Computed values

HSE06 + spin-orbit coupling gives free holes in Ca6 Hf1 S8 (Fm-3m) a highest power factor normalised by the relaxation time at 300 K of 8.4 ×10¹⁰ W/(m K² s), a highest power factor normalised by the relaxation time at 600 K of 25 ×10¹⁰ W/(m K² s) and a highest power factor normalised by the relaxation time at 900 K of 36 ×10¹⁰ W/(m K² s).
DFT-PBEsol gives I1 Li6 O5 P1 (F-43m) an arithmetic mean of the Voigt and Reuss shear moduli of 36.46 GPa, an E_VRH of 90.82 GPa, an elastic stiffness constant C11 of 104.6 GPa, an elastic stiffness constant C12 of 36.92 GPa and an elastic stiffness constant C44 of 38.32 GPa.
DFT-r2SCAN predicts that Al9 Ca1 Ni1 (P6_3/mmc) (remark: without LO-TO splitting) has a highest optical phonon frequency at Γ of 361 cm-1.
r2SCAN with HSE06 band edges gives F_O in beta-Y2Si2O7 (site 4i at 0.38 0 0.71) an E(−/+) - E_VBM of 5.35 eV and an E_CBM - E(−/+) of 1.25 eV.
r2SCAN+U predicts that NiGaAlO4 (Imma) (at 300 K) has a phonon frequency below which 50% of the heat is carried for a grain size of 100 nm of 132 cm-1 and a phonon frequency below which 90% of the heat is carried for a grain size of 100 nm of 334 cm-1.
r2SCAN+rVV10 predicts that C2H12Cl2N8O10Sr (P-1) has a ratio of bulk modulus to shear modulus of 2.80, a longitudinal wave speed cL of 3.90 km s⁻¹, a shear sound velocity of 1.92 km s⁻¹, an average speed of sound of 2.15 km s⁻¹, a Debye temperature of 296 K and a κph,min of 0.92 W/(m·K).
DFT-r2SCAN gives Al3 Co2 Cu1 (P4/mmm) a lowest Γ-point phonon frequency excluding acoustic modes (imaginary reported as negative) of 141.0 cm-1.
DD-r2SCANH gives ordered Cs0.5Rb0.5SnF3 (Pm) (on the lattice of CsRbGe2F6) a theoretical minimum direct energy gap of 4.370 eV.
r2SCAN+rVV10 predicts that Be1 S2 Se3 Zn4 (R3m) has a theoretical minimum direct energy gap of 2.257 eV.
DFT-r2SCAN predicts that Hf1 Pd1 Ti2 (P4mm) has a n(Hf 5d) per atom summed over filled states of 3.1, a centroid of the occupied Hf 5d PDOS (EF = 0) of -1.83 eV, a n(Ti 3d) per atom summed over filled states of 2.9, a centroid of the occupied Ti 3d PDOS (EF = 0) of -1.18 eV, a n(Pd 4d) per atom summed over filled states of 9.2 and a centroid of the occupied Pd 4d PDOS (EF = 0) of -4.05 eV.
DFT-r2SCAN gives Al1 Ga1 N3 Sc1 (Cc) a theoretical direct gap Eg^dir of 3.60 eV.
DFT-r2SCAN predicts that Be1 Hf1 S5 Sr2 (Cmc2_1) has a distance to the convex hull of 41 meV per atom, a crystal binding energy relative to isolated atoms of 5.11 eV per atom, a volumetric mass density of 4.37 g/cm^3 and a DFT+SOC formation energy of -1.942 eV per atom.
r2SCAN+rVV10 with HSE06 band edges gives an I4/mmm MoSi2(001)/F-43m BN(100) Schottky contact (remark: this method failed a lab check: a barrier's change between two metals on one substrate) a Schottky barrier height for electrons of 3.34 eV and a Schottky barrier height for holes of 2.45 eV.
SevenNet-0 (machine-learned potential) gives Co1 Pt1 Rh1 Ta1 (Pmmm) (+1% uniaxial strain along [001], other dimensions held) an E_strain of 1.524 meV per atom and a uniaxial stress σ (positive in tension) of 3.360 GPa.
DFT-PBEsol predicts that Pb3 S4 Sn1 (Pm-3m) has a lattice parameter a of 5.867 angstrom, a volumetric mass density of 7.142 g/cm^3 and an average nearest-neighbor distance ⟨dNN⟩ of 2.933 angstrom.
HSE06 + spin-orbit coupling gives holes in GaAlF6 (R-3) (remark: The holes are so heavy that they may hop rather than move in bands, which the calculation assumes) a Seebeck coefficient S at T = 600 K and doping concentration 1e+18 cm⁻³ of 898 μV/K, a Seebeck coefficient S at T = 600 K and doping concentration 1e+19 cm⁻³ of 700 μV/K, a Seebeck coefficient S at T = 600 K and doping concentration 1e+20 cm⁻³ of 502 μV/K and a Seebeck coefficient S at T = 600 K and doping concentration 1e+21 cm⁻³ of 303 μV/K.
PET-MAD-S 1.6 (machine-learned potential) gives WC-type MoN (P-6m2) (+2.25% shear strain between [1-100] and [11-20]) a lowest Γ-point phonon frequency excluding acoustic modes (imaginary reported as negative) of 307.5 cm-1.
DFT-r2SCAN predicts that Be1 O1 (P4_2/mnm) has a formation enthalpy of -3.0 eV per atom. In experiments on Be1 O1 (P63mc), the formation enthalpy is -609.4 kJ/mol (298 K, Kubaschewski thermochemical tables).
HSE06 + spin-orbit coupling predicts that the junction between InxGa1−xAs (x = 0.125) and GaAs grown on In0.6875Al0.3125P(001) has a conduction band offset (GaAs relative to In0.125Ga0.875As) of 0.125 eV, a valence band offset (In0.125Ga0.875As relative to GaAs) of -0.026 eV, a theoretical band gap of In0.125Ga0.875As of 0.946 eV and a theoretical band gap of GaAs of 1.046 eV.
DFT-r2SCAN gives Ag1 Al1 Cd1 F6 (P-31c) an atomic volume of 14 Å³ per atom.
DFT-r2SCAN gives YCu2As2O4Se2 (C2/m) an orbital-resolved DOS at EF for Y 4d (eV⁻¹ per Y atom) of 0.005, an orbital-resolved DOS at EF for Cu 3d (eV⁻¹ per Cu atom) of 0.46, an orbital-resolved DOS at EF for As 4s (eV⁻¹ per As atom) of 0.014, an orbital-resolved DOS at EF for As 4p (eV⁻¹ per As atom) of 0.042, an orbital-resolved DOS at EF for O 2p (eV⁻¹ per O atom) of 0.017 and an orbital-resolved DOS at EF for Se 4p (eV⁻¹ per Se atom) of 0.68.
r2SCAN+rVV10 predicts that a Pnma YF3(010)/F-43m SiC(110) junction has a work of separation of 1.54 J/m², a shortest nearest-neighbor distance across the interface of 1.76 angstrom and an interfacial dipole of -1.44 eV.
DFT-r2SCAN predicts that C3 Ni1 Zr4 (P6_3/mmc) has a n(Zr 4d) per atom summed over filled states of 2.9, a n(Ni 3d) per atom summed over filled states of 8.9, a centroid of the occupied Ni 3d PDOS (EF = 0) of -1.88 eV, a n(C 2p) per atom summed over filled states of 3.3 and a centroid of the occupied C 2p PDOS (EF = 0) of -2.86 eV.
r2SCAN+rVV10 predicts that Al12 Ba1 Cd4 S12 Se9 (Fmm2) has a volumetric mass density of 3.65 g/cm^3, a decomposition energy (negative if stable) of 38 meV per atom and a crystal binding energy relative to isolated atoms of 4.11 eV per atom.